First-principles data

* Zr2Ru5B2P [P4/mbm]: r²SCAN resistivity times mean free path along worst axis 40.5 ×10⁻¹⁶ Ω m²
* SrCuO6I [P-31m, trigonal]: mBEEF calculated band gap 0.00 eV
* Au [Fm-3m, cubic], +2.4% axial strain in the [110] direction: PBEsol volume 17.0 Å³ per atom [experimental value: unstrained Au (Fm-3m): volume = 16.96 Å³/atom (diffraction)]
* I4/mmm HfH2 (101) on P4mm BaTiO3 (100): r2SCAN+rVV10 (remark: this method failed a lab check: work of separation) work of separation 2.07 J/m²
* YRh2Ga2 [I4/mmm]: r²SCAN volume 17.6 Å³ per atom
* sapphire (Al2O3), Ge-for-Al substitution paired with H in an interstitial position (Ge_Al–H_i): r²SCAN transition level above valence band (+2/0) 3.70 eV, transition level above valence band (0/-1) 4.94 eV, transition level above valence band (-1/-2) 5.30 eV
* Nb9VO25 [I-4], neutral O vacancy: r²SCAN change of the net moment by a vacancy 0.41 μB
* LaCu3Mn4O12 [Im-3, cubic]: r2SCAN+U field gradient's asymmetry (Mn) 0.00, quadrupole coupling size (Mn) 6.33 MHz, highest NQR line (Mn) 1.90 MHz, field gradient Vzz (O) -8.61 ×10²¹ V/m², field gradient's asymmetry (O) 0.87, quadrupole coupling size (O) 5.33 MHz